DFT results

Calculations on ordered W₀.₄Mo₀.₆(110) surface (I4/mmm, no. 139) (4.4 Å film) with HSE06 hybrid DFT (remark: doubtful: it includes the strain energy of another functional's geometry) yield a surface formation energy of 3.29 J m-2.
Calculations on Sc3Co2Pt (P4/mmm) with r2SCAN meta-GGA yield an electric field gradient Vzz at Co of 0.56 ×10²¹ V/m², an EFG asymmetry parameter η at the Co site of 0.00, a Co quadrupolar coupling constant CQ (absolute value) of 5.64 MHz and a maximum cobalt nuclear quadrupole resonance (NQR) frequency of 1.21 MHz.
With DFT-LDA, we obtain for AlAsSe (P2₁/m, no. 11) an average electron effective mass of 0.27 mₑ.
Calculations on Nb₂Ta₅Te (Pmmm, no. 47) with r2SCAN meta-GGA yield a mass per unit volume of 13.71 g cm⁻³, an energy relative to competing phases of 59 meV/atom, an atomisation energy per atom of 6.94 eV atom⁻¹ and a density of states at the Fermi energy of 0.73 per eV per atom.
Calculations on BaCO₃ (P6̄2m, no. 189) with r2SCAN meta-GGA yield a mass per unit volume of 4.46 g cm⁻³, an energy relative to competing phases of 393 meV/atom and an atomisation energy per atom of 5.69 eV atom⁻¹. When BaCO3 (Pnma) is measured, the density is 4.308 g/cm³.
With r2SCAN meta-GGA, we obtain for SnPt₉Ti₂ (P4/mmm, no. 123) a bare conduction-electron plasma energy Ep of 1.93 eV, a smallest principal Drude plasma energy ħω_p of 1.79 eV, an αs (opaque sample) of 40 %, a luminous transmittance T_lum for a 10 nm thin film of 9 %, a hyperbolic bandwidth of 0.00 eV and an interband ε2 averaged over 800–2500 nm of 39.
With DFT-LDA, we obtain for a neutral C monovacancy (site 2 of 3) in Si₅C₃ (P3m1, no. 156) (32-atom cell) a density of states within about 0.4 eV of the Fermi energy of 0.104 states/eV per atom.
Calculations on InRu₅V₄ (P4/mmm, no. 123) with r2SCAN meta-GGA yield a reflectivity (450 nm) of 63 %, a reflectivity (550 nm) of 60 %, a reflectivity (633 nm) of 61 % and a reflectivity (650 nm) of 61 %.
With r2SCAN with HSE06 band edges, we obtain for Si on B's site in BaAl(BO3)F2 (P-62c) an unpaired electron count at charge +1 of 0.00, an unpaired electron count at charge -1 of 0.00, an unpaired electron count at charge -2 of 1 and an unpaired electron count at charge -3 of 0.00.
Calculations on SrZnO2 (Cmcm) with HSE06 hybrid DFT yield a computed min. direct gap of 3.722 eV. In the lab, SrZnO2 (Pnma) shows a band gap of 3.95 eV (nanostructure, optical absorption edge).
With r2SCAN+U, we obtain for K3Cu2NiF9 (C2) a magnetic moment per atom of 0.00 μB/atom.
With r2SCAN+U, we obtain for MnNiNa₂O₄ (P2/m, no. 10) a computed band gap of 0.75 eV.
Calculations on ordered SnTa₀.₅Nb₀.₅S₂ (P6̄m2, no. 187) with r2SCAN meta-GGA yield an interband ε2 averaged over 800–2500 nm of 11.
Calculations on La2PdAgSb4 (P-4m2) with r2SCAN+rVV10 yield a bare conduction-electron plasma energy Ep of 3.98 eV, a smallest principal Drude plasma energy ħω_p of 2.43 eV, a ħω of the lowest plasmon of 13.54 eV, an αs (opaque sample) of 45 %, a luminous transmittance T_lum for a 10 nm thin film of 32 % and a hyperbolic bandwidth of 0.00 eV.
With r2SCAN+U, we obtain for Bi2NiMnO6 (P21/c) (remark: has imaginary modes) a frequency of the most unstable phonon mode of -50 cm-1 and a maximum phonon wavenumber of 623 cm-1.
Calculations on C₈H₁₆Mn₃N₆O₁₆(011) surface (P1̄, no. 2) (terminated by H over H, OH, OH, OH, ONH, CO and C₃H) with r2SCAN+U+rVV10 yield a surface formation energy of 0.24 J m-2.